Calculated properties

According to MACE-MPA-0 (machine-learned potential), Ti6WO12 [R-3] (remark: without LO-TO splitting) has an ω$_{max}$(Γ) of 547 cm-1.

According to r²SCAN, triclinic CuSeO$_{4}$·H$_{2}$O [P$\bar{1}$] (remark: without LO-TO splitting) has an ω$_{max}$(Γ) of 3524 cm-1.

At the PBEsol level, tetragonal GeLi$_{2}$S$_{4}$Sr [I$\bar{4}$2m] (remark: without LO-TO splitting) shows an ω$_{max}$(Γ) of 390 cm-1.

According to HSE06, YRhC2 [Amm2] (remark: without LO-TO splitting) has an ω$_{max}$(Γ) of 1488 cm-1.

According to LDA, CO2 [Pbcn] (at 4.5 GPa) (remark: without LO-TO splitting) has an ω$_{max}$(Γ) of 2493 cm-1. Experiment gives CO2 (alpha-CO2 (cubic), Pa-3) a highest zone-centre phonon of 2344 cm⁻¹ (film, 65 K, infrared transmission spectroscopy).

At the PET-OMat-S (machine-learned potential) level, tetragonal CaMn$_{2}$Sn$_{2}$ [I4/mmm] (remark: without LO-TO splitting) shows an ω$_{max}$(Γ) of 202 cm-1.

According to PBEsol, hexagonal AlNiP [P$\bar{6}$m2] (constrained to the MgNiP lattice) (remark: without LO-TO splitting) has an ω$_{max}$(Γ) of 396 cm-1.

According to PBEsol, HfCuNi [I4mm] (remark: without LO-TO splitting) has an ω$_{max}$(Γ) of 218 cm-1.

At the r²SCAN level, tetragonal Fe$_{5}$Ni$_{4}$ [I4/mmm] (remark: without LO-TO splitting) shows an ω$_{max}$(Γ) of 285 cm-1.

At the PBEsol level, orthorhombic IrN$_{2}$ [Pnnm] (remark: doubtful; without LO-TO splitting) shows an ω$_{max}$(Γ) of 942 cm-1.

At the r2SCAN+U level, tetragonal Gd$_{2}$NiO$_{4}$ [I4/mmm] (remark: has imaginary modes; without LO-TO splitting) shows an ω$_{max}$(Γ) of 763 cm-1.

According to r²SCAN, orthorhombic AlF$_{5}$Zn [Immm] (remark: has imaginary modes; without LO-TO splitting) has an ω$_{max}$(Γ) of 743 cm-1.

According to r2SCAN+rVV10, orthorhombic ordered MgTe$_{0.75}$S$_{0.25}$ [Pmm2] (remark: without LO-TO splitting) has an ω$_{max}$(Γ) of 325 cm-1.

At the r²SCAN level, tetragonal CaCo$_{2}$P$_{2}$ [I4/mmm] (remark: without LO-TO splitting) shows an ω$_{max}$(Γ) of 369 cm-1.

At the r2SCAN+rVV10 level, hexagonal S$_{2}$Sn [P6$_{3}$/mmc] (remark: has imaginary modes; without LO-TO splitting) shows an ω$_{max}$(Γ) of 365 cm-1. Experimentally, S2Sn (P-3m1) has a highest zone-centre phonon of 339 cm⁻¹ (single crystal, room-temperature far-infrared reflectivity).

At the r²SCAN level, trigonal CMgO$_{3}$ [P321] (remark: without LO-TO splitting) shows an ω$_{max}$(Γ) of 1466 cm-1. In the lab, CMgO3 (R-3c) shows a highest zone-centre phonon of 1446 cm⁻¹ (single crystal, Raman).

At the HSE06 level, tetragonal Co$_{2}$RhSn [P4/mmm] (remark: without LO-TO splitting) shows an ω$_{max}$(Γ) of 232 cm-1.

At the r2SCAN0 level, orthorhombic AuF$_{5}$Zn$_{2}$ [Cmcm] (remark: without LO-TO splitting) shows an ω$_{max}$(Γ) of 500 cm-1.

According to SevenNet-l3i5 (machine-learned potential), trigonal AlN$_{4}$Sc$_{2}$Y [P3m1] (remark: without LO-TO splitting) has an ω$_{max}$(Γ) of 677 cm-1.

At the MS2 level, B1 SeSr (remark: without LO-TO splitting) shows an ω$_{max}$(Γ) of 139 cm-1. When it is measured, the zone-centre TO phonon is 141 cm⁻¹.

At the r²SCAN level, tetragonal LiPt$_{5}$ [P4/mmm] (remark: without LO-TO splitting) shows an ω$_{max}$(Γ) of 424 cm-1.

At the r²SCAN level, orthorhombic La$_{3}$O$_{8}$SrV [Cmcm] (remark: has imaginary modes; without LO-TO splitting) shows an ω$_{max}$(Γ) of 866 cm-1.

At the r²SCAN level, SrCuIrO5 [C2/c] (remark: has imaginary modes; without LO-TO splitting) shows an ω$_{max}$(Γ) of 759 cm-1.

At the r2SCAN+D3(BJ) level, orthorhombic Sb$_{2}$Se$_{3}$ (+1% uniaxial deformation along [001]) (remark: without LO-TO splitting) shows an ω$_{max}$(Γ) of 232 cm-1. When unstrained Sb2Se3 (orthorhombic Pbnm, Pnma) is measured, the highest zone-centre phonon is 213.3 cm⁻¹ (single crystal, Raman spectroscopy).

According to r²SCAN, monoclinic Se$_{3}$Ta$_{2}$ [P2$_{1}$/m] (+2.4% equibiaxial strain in (100)) (remark: without LO-TO splitting) has an ω$_{max}$(Γ) of 273 cm-1.

According to optB88-vdW, TaB [Cmcm] (+1.5% uniaxial strain along [001]) (remark: without LO-TO splitting) has an ω$_{max}$(Γ) of 559 cm-1.

At the SevenNet-l3i5 (machine-learned potential) level, β-Sn (+0.5% uniaxial deformation along [100]) (remark: without LO-TO splitting) shows an ω$_{max}$(Γ) of 105 cm-1. As measured, unstrained Sn (beta-Sn, body-centred tetragonal, I41/amd) has a highest zone-centre phonon of 125.1 cm⁻¹ (300 K, Raman scattering).

According to r²SCAN, trigonal Cd$_{2}$CsNaSb$_{2}$ [P$\bar{3}$m1] (remark: without LO-TO splitting) has an ω$_{max}$(Γ) of 166 cm-1.

At the r²SCAN level, tetragonal Mn$_{2}$O$_{3}$Pr$_{2}$Se$_{2}$ [I4/mmm] (remark: without LO-TO splitting) shows an ω$_{max}$(Γ) of 470 cm-1.

According to r²SCAN, orthorhombic LaO$_{3}$Y (remark: without LO-TO splitting) has an ω$_{max}$(Γ) of 608 cm-1.

At the r²SCAN level, tetragonal Na$_{2}$O$_{7}$P$_{2}$Zn [P4$_{2}$/mnm] (remark: has imaginary modes; without LO-TO splitting) shows an ω$_{max}$(Γ) of 1241 cm-1.

At the PBEsol level, trigonal Fe$_{5}$Si [P$\bar{3}$m1] (remark: without LO-TO splitting) shows an ω$_{max}$(Γ) of 350 cm-1.